stishovite (silica) (space group P4₂/mnm, no. 136) | PET-OMAD-S (machine-learned potential) | Debye temperature from elastic wave velocities 1147 K; vs measured: Debye temperature 1183 K (single crystal, from elastic constants, mean sound speed from measured single-crystal elastic constants)
In₄LaBa (space group P6₃/mmc, no. 194), no spin | DFT (r2SCAN) | K0 41 GPa
FeTlO₃ (space group Pnma, no. 62) | DFT (r2SCAN) | ΔEf -1.19 eV atom⁻¹
TlBr₂ (space group I4₁/a, no. 88) | DFT (PBE) | net magnetic moment μ 0.00 Bohr magnetons per atom